What is the first ionization energy of Eu? It is 5.67 eV. The measured first ionization energy of Gd is 6.15 eV. The first ionization energy of the Tb atom is 5.86 eV. What is the first ionization energy of Dy? It is 5.94 eV. Ho has a first ionization energy of 6.02 eV. Er has a first ionization energy of 6.11 eV.